DFT results

Cl4MoOTl (C2), +1.5% (100) biaxial strain by M05-2X -> theoretical VBM–CBM gap 4.75 eV
F12P4Pd (I-43m) by r2SCAN+rVV10 -> theoretical VBM–CBM gap 5.05 eV
Cd2Ge2AsP3 (C2) by HSE06 -> theoretical VBM–CBM gap 1.35 eV
CoRuS4 (P21/c) by r2SCAN -> theoretical VBM–CBM gap 0.00 eV
AgCrP2S6 (P2/c) by HSE06 (remark: not the ground state; doubtful: the step to a band edge, which was taken from another method's bands, may not hold here) -> theoretical VBM–CBM gap 2.05 eV [experiment: optical gap 1.32 eV (300 K, absorption onset from transmission and reflection)]
AgCr2Te4 (Fd-3m) by HSE06 -> theoretical VBM–CBM gap 0.00 eV
AlH6NaSr (F-43m), [001]–[110] shear strain: +3% by r2SCANh -> theoretical VBM–CBM gap 3.80 eV
Ni8P2S (C2/m) by r2SCAN -> theoretical VBM–CBM gap 0.00 eV
BaWSe4 (I41/a) by HSE06 -> theoretical VBM–CBM gap 1.65 eV
Ba3Nb1.5As0.5O8 (R-3m), randomly substituted solid solution by HSE06 -> theoretical VBM–CBM gap 6.24 eV
CrMn2Ru (Fm-3m) by r2SCAN -> theoretical VBM–CBM gap 0.00 eV
ZnHfN2 (P3m1) by G0W0 with spin-orbit coupling -> theoretical VBM–CBM gap 3.34 eV
AgPdIrF6 (P42nm) by HSE06 -> theoretical VBM–CBM gap 1.57 eV
quartz-type BO4P (P3121) by r2SCAN+rVV10 -> theoretical VBM–CBM gap 8.08 eV
Ni2Pd3Pt (C2/m) by r2SCAN -> theoretical VBM–CBM gap 0.00 eV
NiSe (P63/m) by HSE06 -> theoretical VBM–CBM gap 0.00 eV